Task: estimate the phonons alone in r2SCAN, at 300 K result for P2Pd7Zn (I4/mmm).
Answer: electron MFP at 300 K (r²SCAN, incl. SOC correction if any) 9.7 nm and ρ_ph(300 K) 17.28 μΩ-cm

Q: What does r2SCAN give for Au4Pd3Ti2 (C2/m)?
A: The bare intraband plasma frequency ħω_p is 2.98 eV, the lowest of the three principal unscreened plasma energies is 2.55 eV, the absorptance averaged over the solar spectrum in the opaque limit is 42 %, the luminous transmittance of a 10 nm thick film is 14 %, the spectral width of the indefinite-permittivity range is 0.00 eV and the mean imaginary dielectric constant ε₂ due to interband transitions at wavelengths of 800 to 2500 nm is 33.

Q: What does PET-OMat-S (machine-learned potential) give for CuFeP2 (P2_1/m) (remark: without LO-TO splitting)?
A: The top zone-centre optical mode is 390 cm-1.

Task: estimate the PBEsol result for the (010) facet of C4Hf2NbV (C2/m) (film 4.7 angstroms in thickness).
Answer: N(E) within ~0.2 eV of E_F 0.533 states/eV per atom

Q: What does r2SCAN give for Al2Te6Zn3 (R3)?
A: The electron effective mass is 0.17 m0.

Task: estimate the r2SCAN result for Ba3Ga9Pd2 (Immm).
Answer: electronic density of states at the Fermi level N(E_F) 0.38 per eV per atom

Task: estimate the r2SCAN+rVV10 shifted to the HSE06 gap result for HISeSr (P6_3mc).
Answer: RI (long-wavelength limit) 1.91, electronic part of the relative permittivity (ε_el) 3.63, refractive index at 589 nm 1.96, static electronic birefringence 0.009, refractive-index anisotropy at 589 nm 0.015 and Abbe no. 24

Q: What does r2SCAN+rVV10 give for tetragonal InGaP2 (001) [zincblende (100)]/tetragonal Sr4As2O (001)?
A: The shortest interfacial contact distance is 2.60 angstrom.

Task: estimate the OFR2 result for a neutral scandium antisite on the aluminum site (6-fold site) in Al5NiSc3 (P31m) (relative to the pure elements, supercell of 27 atoms) (remark: doubtful: it includes the strain energy of another functional's geometry).
Answer: E_form 1.26 eV

Task: estimate the r2SCAN+rVV10 shifted to the HSE06 gap result for RbK2Mg2Cl7 (I4/mmm).
Answer: direct optical absorption onset E_onset at 1 μm⁻¹ 6.54 eV, calculated blueshift of the absorption onset from the bandgap 0.36 eV, direct optical absorption onset E_onset at 10 μm⁻¹ 7.19 eV, α at 589 nm (direct transitions only) 0.00 per μm and limiting efficiency of a 0.5-micrometre-thick solar cell based on the direct absorption spectrum 0.0 %

Q: What does r2SCAN give for Sr2HfZrP4 (P2/m)?
A: The calculated band gap is 0.00 eV.

Q: What does HSE06 give for Cu8MgY3 (Cm)?
A: The N(E) within ~0.4 eV of E_F is 0.468 states/eV per atom.

Q: What does r2SCAN give for a crystalline AuNb electrode on amorphous ZrO2 (remark: a learned potential made the glass)?
A: The separated-electrode WF is 4.168 eV and the ideal work of separation with unrelaxed surfaces is 2.860 J m⁻².

Q: What does r2SCAN give for MgPt4Zn8 (I4/mmm)?
A: The Pt 5d PDOS at E_F (states/eV/Pt atom) is 0.19 and the Zn 3d PDOS at E_F (states/eV/Zn atom) is 0.007.

Task: estimate the r2SCAN+rVV10 result for SbTe4Ti (P3).
Answer: ρ 6.07 g/cm³, ΔE vs. competing phases 22 meV atom⁻¹, cohesive energy 3.40 eV per atom and electronic density of states at the Fermi level N(E_F) 0.20 per eV per atom

Task: estimate the LDA result for In2LaSc4Te4Y (I4mm).
Answer: N(E) within ~0.4 eV of E_F 0.875 states/eV per atom

Task: estimate the r2SCAN+rVV10 result for ordered Mg0.2Hg0.4Cd0.4Se (I-4m2).
Answer: basal-plane hole effective mass 0.59 m0 and hole mass parallel to the c-axis 2.7 m0

Q: What does r2SCAN give for the (100) surface of HfTaN (P4/nmm) (ending in HfTaN over HfTaN)?
A: The scalar surface stress ½ Tr f (positive if tensile) is 2.8 N/m.

Task: estimate the r2SCAN result for cubic calcium fluoride.
Answer: V/N 13.4 Å^3/atom
When it is measured, the volume is 13.59 Å³/atom (diffraction).

Q: What does r2SCAN give for Hf3NiIr2Ga2Al (Amm2)?
A: The bulk modulus B is 180 GPa.

Task: estimate the r2SCAN with HSE06 band edges result for a chlorine atom occupying an oxygen lattice site in CaO21P6Ta2 (C2/m) (Wyckoff 4i, x = 0.28, y = 0, z = 0.46, growth conditions giving the defect its lowest formation energy) (remark: further charges may be stable).
Answer: E_f(q = +1, E_F = E_VBM) -3.29 eV and E_f(q = 0, E_F = E_VBM) 0.35 eV

Task: estimate the r2SCAN with HSE06 band edges result for a nitrogen atom occupying an oxygen lattice site in θ-aluminium oxide (Wyckoff 4i, x = 0.5, y = 0, z = 0.76, growth conditions giving the defect its lowest formation energy).
Answer: E_f(q = 0, E_F = E_VBM) 2.04 eV and E_f(q = -1, E_F = E_VBM) 5.48 eV

Q: What does PBEsol give for monoclinic Pt3Si (biaxially strained by +0.75% in the (001) plane)?
A: The N(E) within ~0.2 eV of E_F is 0.218 states/eV per atom, the strain energy per atom is 1.396 meV atom⁻¹ and the mean biaxial stress (tension positive) is 2.026 GPa.

Task: estimate the r2SCAN result for CuSn2Ti (P4/nmm).
Answer: Sn 5p orbital occupancy per atom 2.9 and centroid of the occupied Sn 5p PDOS (E_F = 0) -3.42 eV

Q: What does r2SCAN+rVV10 with HSE06 band edges give for a lanthanum atom occupying a mercury lattice site in ordered Mg0.5Hg0.5Se (P-4m2) (growth conditions giving the lowest defect formation energy)?
A: The formation energy ΔE_f with the Fermi level at the center of the bandgap is 1.02 eV.

Q: What does vdW-DF-cx give for the (110) surface of RuFeIrSi (F-43m) (8.3 Å film) (remark: doubtful: it includes the strain energy of another functional's geometry)?
A: The surface energy γ is 2.53 J m⁻².

Q: What does PBEsol give for ThMg2CrC2N2 (P63/mmc)?
A: The magnetization M is 0.00 μB/atom.

Task: estimate the r2SCAN result for Ca2GaRh2Zn3 (Cm).
Answer: spectral width of the indefinite-permittivity range 0.00 eV and mean imaginary dielectric constant ε₂ due to interband transitions at wavelengths of 800 to 2500 nm 43

Q: What does r2SCAN+rVV10 give for C15H10Cl3NO2 (P-1)?
A: The ΔH_f is -0.17 eV per atom.

Q: What does r2SCAN give for NdCuIn (P-62m)?
A: The mean imaginary dielectric constant ε₂ due to interband transitions at wavelengths of 800 to 2500 nm is 33.

Q: What does r2SCAN give for Eu6O12Ru (R-3)?
A: The average net Bader charge per Eu atom is 2.08 e, the average net Bader charge per Ru atom is 2.18 e and the average net Bader charge per O atom is -1.22 e.

Q: What does r2SCAN+rVV10 give for amorphous Si0.55P0.23Al0.22O2.005 (remark: a learned potential made the glass)?
A: The harmonic specific heat at 100 K is 0.266 J/g·K, the harmonic specific heat at 150 K is 0.415 J/g·K, the harmonic specific heat at 200 K is 0.542 J/g·K, the harmonic specific heat at 250 K is 0.649 J/g·K, the harmonic specific heat at 300 K is 0.739 J/g·K and the harmonic specific heat at 400 K is 0.875 J/g·K.